Simulation summary

SrIrO3 in P63/mmc / r2SCAN meta-GGA / E above hull: 109 meV atom⁻¹ / cohesive energy E_c: 5.22 eV atom⁻¹ / electronic density of states at the Fermi level N(E_F): 0.38 per eV per atom / band-structure Sommerfeld coefficient γ_band: 4.45 mJ/(mol K²) / mass per unit volume: 8.12 g/cm3 / E_form (SOC): -1.754 eV atom⁻¹ [observed: SrIrO3 (C2/c): Sommerfeld coefficient 7 mJ/(mol K²) (roughly, from the heat capacity, on a polycrystal)]